When Nb4O5I10 (space group C2) is calculated with HSE06+D3, the calculated min. direct gap is 1.45 eV, the calculated band gap including spin-orbit coupling is 1.34 eV, the ρ is 5.21 g cm⁻³ and the E_compound − E_competing phases is 32 meV per atom.
When NaCuSi (space group P63/mmc) is calculated with PBEsol, the ρ is 3.246 g cm⁻³, the mean nearest-neighbour distance is 2.565 Å, the a is 3.932 Å, the c-axis lattice parameter is 8.760 Å and the mean bond length between the Na site and its 12 nearest neighbours is 3.154 Å.
We ran an independent-particle absorption spectrum (r²SCAN, shifted to HSE06's gap) on Sr2NbN3 (space group Cmc21) and found that its Δn(589 nm) is 0.098, its refractive index at 589 nm is 2.39 and its calculated optical absorption edge minus bandgap is 0.26 eV.
We ran MACE-MPA-0 (machine-learned potential) on antiperovskite Sr3SnO (space group Pm-3m) and found that its polycrystalline longitudinal elastic wave velocity v_l is 4.461 km s⁻¹, its polycrystalline transverse sound velocity is 2.770 km s⁻¹ and its Debye temperature Θ_D from the average sound velocity is 301.3 K.
When Rb2ZnTiO4 (space group Pc) is calculated with HSE06, the calculated band-gap energy is 5.25 eV.
We ran r2SCAN on Ca2YN2 (space group P-3m1) and found that its magnetic moment is 0.06 μ_B/atom.
When AgTiO(AsO4) (space group P21/c) is calculated with r2SCAN, the magnetic moment is 0.00 μ_B/atom.
Measurements on BP (F-43m) find a smallest direct gap of 4.25 eV (film, photo- and electroreflectance). When zinc blende boron monophosphide (+2% uniaxial strain along [111], other dimensions held) is calculated with LDA, the calculated min. direct gap is 3.093 eV.
When LiCa2Ag (space group Fm-3m) is calculated with r2SCAN, the magnetic moment is 0.00 μ_B/atom.
When Na2BiAs (space group P21/c) is calculated with r²SCAN+rVV10, the ρ is 5.04 g cm⁻³ and the atomisation energy per atom is 2.38 eV atom⁻¹.
We ran r²SCAN's bands with HSE06's correction to the gap (without spin-orbit coupling) on tricopper nitride (space group Pm-3m) (temperature: 300, doping: 20) and found that its calculated E_CBM − E_VBM of the bands used (negative for an overlap) is 0.86 eV.
When LiBF4 (P3121) is measured, the volume is 12.67 Å³/atom (200 K, diffraction) and the formation enthalpy is -1876 kJ/mol (298 K). When LiBF4 (space group I41/amd) (compare: structure) is calculated with PBE, the volume per atom (PBE) is 10.82 Å^3/atom and the PBE formation energy is -2.909 eV atom⁻¹.